Measured properties

- BaTm2ZnO5 (Pnma, 36 atoms per cell, diffraction): volume of the unit cell (measured) 488 Å³
- Sr7Re4O19 (C2/m, Z = 2, diffraction): volume of the unit cell (measured) 785 Å³
- PtPb4 (D1d, P4/nbm, Z = 2): volume of the unit cell (measured) 264 Å³
- CdH4S2O5 (P21/c, 48 atoms per cell, 293 K, diffraction): volume of the unit cell (measured) 561 Å³
- PuRh2 (Fd-3m, 24 atoms per cell, diffraction): volume of the unit cell (measured) 420 Å³
- Ba6Sn7S20 (C2/c, 132 atoms per cell, 293 K, diffraction): volume of the unit cell (measured) 3600 Å³
- RbNbGe3O9 (P-6c2, Z = 2, diffraction): volume of the unit cell (measured) 435 Å³
- HoTl (Pm-3m, Z = 1, diffraction): volume of the unit cell (measured) 52 Å³
- CeB6 (Pm-3m, 7 atoms per cell, 298 K, diffraction): volume of the unit cell (measured) 71 Å³
- EuF2 (fluorite type (C1), Fm-3m, Z = 4): volume of the unit cell (measured) 196 Å³
- NiMnSb (C1_b half-Heusler, F-43m, Z = 4, 298 K): volume of the unit cell (measured) 206 Å³
- CaWO4 (scheelite, I41/a, 24 atoms per cell): volume of the unit cell (measured) 314 Å³
- C9H10ClNO (P-1, Z = 2, 293 K, diffraction): volume of the unit cell (measured) 450 Å³
- NaCrS2 (R-3m, hexagonal axes, 12 atoms per cell, 300 K, diffraction): volume of the unit cell (measured) 213 Å³
- KClO4 (F-43m, 24 atoms per cell, diffraction): volume of the unit cell (measured) 417 Å³
- Co2N (Pnnm, Z = 2, diffraction): volume of the unit cell (measured) 57 Å³
- YbOs2 (MgZn2 type (C14), P63/mmc, Z = 4): volume of the unit cell (measured) 209 Å³
- CsLaZnTe3 (Cmcm, 24 atoms per cell, 153 K, diffraction): volume of the unit cell (measured) 911 Å³
- Sr2CrN3 (P-1, Z = 2, 173 K, diffraction): volume of the unit cell (measured) 187 Å³
- LaNi5 (P6/mmm, 6 atoms per cell): volume of the unit cell (measured) 87 Å³
- Cu2ZnSnS4 (kesterite, I-4, Z = 2, X-ray diffraction): volume of the unit cell (measured) 320 Å³
- NaSnPHO4F (Pnma, 36 atoms per cell, diffraction): volume of the unit cell (measured) 472 Å³
- PdAl (CsCl type, Pm-3m, 2 atoms per cell): volume of the unit cell (measured) 28 Å³
- Th2Zn (C16, I4/mcm, Z = 4): volume of the unit cell (measured) 328 Å³
- C10H10OS (P-1, 44 atoms per cell, 293 K, diffraction): volume of the unit cell (measured) 468 Å³
- NH4IO4 (scheelite, I41/a, 40 atoms per cell): volume of the unit cell (measured) 451 Å³
- H2C4BrNO3 (P21212, Z = 8, 293 K, diffraction): volume of the unit cell (measured) 1150 Å³
- V3Sb (A15, Pm-3n, Z = 2): volume of the unit cell (measured) 121 Å³
- Ba2TiOF6 (Cc, 40 atoms per cell, diffraction): volume of the unit cell (measured) 619 Å³
- Eu7Cu44As23 (Fm-3m, Z = 4, 293 K, diffraction): volume of the unit cell (measured) 4620 Å³
- TlPF6 (Pa-3, 32 atoms per cell, diffraction): volume of the unit cell (measured) 501 Å³
- MnSb2F12 (P-1, 15 atoms per cell, diffraction): volume of the unit cell (measured) 216 Å³